Simulation summary

Experimentally, LiYF4 (I41/a) has a band gap of 10.3 eV (scheelite, single crystal) and a band gap of 10.0 eV (scheelite).
Q: What does DFT-HSE06 give for scheelite LiYF₄?
A: The calculated E_g^dir is 10.34 eV and the calculated band gap with SOC is 10.33 eV.

Task: estimate the DFT-HSE06 result for C2 Ca1 Cs2 O6 (R-3m).
Answer: calculated E_g^dir 6.24 eV and calculated band gap with SOC 6.24 eV

Experimentally, BaBi2Nb2O9 (I4/mmm) has a band gap of 3.2 eV (powder, UV-visible absorption).
Q: What does GW (G0W0 from r²SCAN) give for BaBi2Nb2O9 (I4/mmm)?
A: The calculated E_g^dir is 3.31 eV, the quasiparticle weight at the valence band maximum is 0.74, the quasiparticle renormalization factor Z at the CBM is 0.79, the calculated band gap with SOC is 2.91 eV and the calculated E_g^dir (with SOC) is 3.26 eV.

Q: What does DFT-HSE06 give for K2H2Se (C2/c)?
A: The calculated E_g^dir is 4.56 eV and the calculated band gap with SOC is 4.47 eV.

Task: estimate the DFT-HSE06 result for B6 F2 Li2 O9 (Cc).
Answer: calculated E_g^dir 8.20 eV and calculated band gap with SOC 8.11 eV

When CuTa2O6 (phase not stated) is measured, the band gap is 2.4 eV (approximate).
Task: estimate the DFT-HSE06 result for perovskite-type CuTa₂O₆ (Pmmm).
Answer: calculated E_g^dir 3.39 eV and calculated band gap with SOC 3.14 eV

Q: What does DFT-HSE06 give for H6 La1 Na1 Ni1 (P3m1)?
A: The calculated E_g^dir is 2.01 eV.

Task: estimate the DFT-HSE06 result for Bi2 Sr2 Te5 (P-3m1).
Answer: calculated E_g^dir 1.09 eV

Q: What does DFT-HSE06 give for Ba3 C1 F7 O3 Sc1 (Cmcm)?
A: The calculated E_g^dir is 7.19 eV and the calculated band gap with SOC is 7.14 eV.

Task: estimate the DFT-HSE06 result for C14H18BrClN2 (P-1).
Answer: calculated E_g^dir 4.80 eV and calculated band gap with SOC 4.80 eV

Task: estimate the DFT-r2SCAN result for Bi1 Cu6 O8 (Fm-3m).
Answer: calculated E_g^dir 0.18 eV and calculated band gap with SOC 0.00 eV

When RbPb2Nb3O10 (P4/mmm) is measured, the band gap is 2.6 eV.
Task: estimate the DFT-HSE06 result for Dion–Jacobson layered perovskite RbPb₂Nb₃O₁₀.
Answer: calculated E_g^dir 3.44 eV, calculated band gap with SOC 2.47 eV and calculated E_g^dir (with SOC) 3.44 eV

Task: estimate the DFT-HSE06 result for Li1 N4 Y1 Zr2 (R-3m).
Answer: calculated E_g^dir 3.02 eV and calculated band gap with SOC 2.32 eV

Q: What does DFT-HSE06 give for α-CuV2O6 (P-1)?
A: The calculated E_g^dir is 3.37 eV.

As measured, O2 Sr1 Zn1 (Pnma) has a band gap of 3.95 eV (nanostructure, optical absorption edge).
Q: What does DFT-HSE06 give for O2 Sr1 Zn1 (Pnma)?
A: The calculated E_g^dir is 3.85 eV.

Task: estimate the DFT-HSE06 result for Gd2ICl5 (Pm).
Answer: calculated E_g^dir 3.79 eV and calculated band gap with SOC 3.41 eV